First-principles data

With r²SCAN+rVV10, we obtain for monoclinic Cl5 I1 Tl1 (space group C2/c, monoclinic) a plasma frequency of 2.18 eV, a rms Fermi velocity of 7.56 ×10⁵ m/s, a resistivity times mean free path of 78.2 ×10⁻¹⁶ Ω m², a lowest plasma frequency of 0.13 eV, a highest plasma frequency of 3.77 eV and a resistivity times mean free path along best axis of 26.3 ×10⁻¹⁶ Ω m².

Calculations on Y12Co5Ga (space group Immm) with DFT (r2SCAN) yield a states at the Fermi level per eV per atom of its element (Y 4d) of 0.58, a states at the Fermi level per eV per atom of its element (Co 3d) of 0.39, a states at the Fermi level per eV per atom of its element (Ga 4s) of 0.017 and a states at the Fermi level per eV per atom of its element (Ga 4p) of 0.37.

Calculations on orthorhombic Ba1 Ga1 N1 (space group Cmcm, orthorhombic) with DFT (r2SCAN) (remark: metallic, and in good metals electrons carry most of the heat) yield a bulk over shear modulus of 2.00, a longitudinal sound speed of 4.13 km/s, a transverse sound speed of 2.26 km/s, a mean sound speed of 2.52 km/s, a Debye temperature of 265 K and a minimum lattice thermal conductivity of 0.60 W/(m K).

Calculations on Ni2(m-dobdc) (C₈H₂Ni₂O₆) with r²SCAN+rVV10 yield a bulk over shear modulus of 2.59, a longitudinal sound speed of 4.91 km/s, a transverse sound speed of 2.48 km/s, a mean sound speed of 2.78 km/s, a Debye temperature of 287 K and a minimum lattice thermal conductivity of 0.66 W/(m K).

Calculations on a PtGe₂ contact on SiGe (001) with DFT (r2SCAN) yield an interface energy of 0.90 J/m².

Calculations on orthorhombic Al1 Ni1 Si1 Y2 (space group Imm2, orthorhombic) with DFT (r2SCAN) yield a width of hyperbolic range of 0.00 eV and a mean interband ε2 from 800 to 2500 nm of 38.

Calculations on tetragonal Au1 Sn1 (space group P4/mmm, tetragonal) with DFT-PBEsol yield an elastic constant C13 of 90.79 GPa, an elastic constant C33 of 98.37 GPa, an elastic constant C44 of 9.53 GPa, a Poisson's ratio (Hill average) of 0.468, a longitudinal speed of sound in a polycrystal of 2.847 km/s and a transverse speed of sound in a polycrystal of 0.695 km/s. Measurements on Au1 Sn1 (hexagonal, P63/mmc) find a Poisson's ratio of 0.3 (resonance).

With Boltzmann equation in r²SCAN, we obtain for tetragonal Ag2 Ga1 In1 Te4 (space group I4̄, tetragonal) a share of the lattice thermal conductivity that is tunnelling between modes at 300 K by the Boltzmann equation in r2SCAN of 4.51 %, a ratio of the best direction's lattice thermal conductivity to the worst's at 300 K by the Boltzmann equation in r2SCAN of 1.05, a lattice thermal conductivity in its worst direction at 300 K by the Boltzmann equation in r2SCAN of 1.64 W/(m K), a mean width of the phonons, as a share of their frequency, at 300 K by the Boltzmann equation in r2SCAN of 3.99 % and a mean lattice thermal conductivity at 300 K by the Boltzmann equation in r2SCAN of 1.70 W/(m K).

Calculations on N on the O site in tetragonal Mg1 O6 Ta2 (space group P4₂/mnm, tetragonal) (crystallographic site 4f, (x, y, z) = (0.31, 0.31, 0)) with r²SCAN with HSE06 band edges (remark: further charges may be stable) yield a transition level above valence band (0/-1) of 1.40 eV and a transition level below conduction band (0/-1) of 3.00 eV.

With DFT (r2SCAN), we obtain for monoclinic Ag2 Ba5 F12 (space group C2/m, monoclinic) a hole mass (along b) of 9.2 m_e.

Calculations on N on O's site in La2Ag2O2TeSe (space group P4mm) with hybrid DFT (HSE06) yield a transition level above valence band (0/-1) of 0.03 eV and a transition level below conduction band (0/-1) of 2.02 eV.

With DFT (r2SCAN), we obtain for a configurationally random alloy of CuFe₀.₅Ga₀.₅S₂ (space group I4̄2d, tetragonal) a mean sizes of spin moments in atomic spheres (Fe) of 3.41 μB.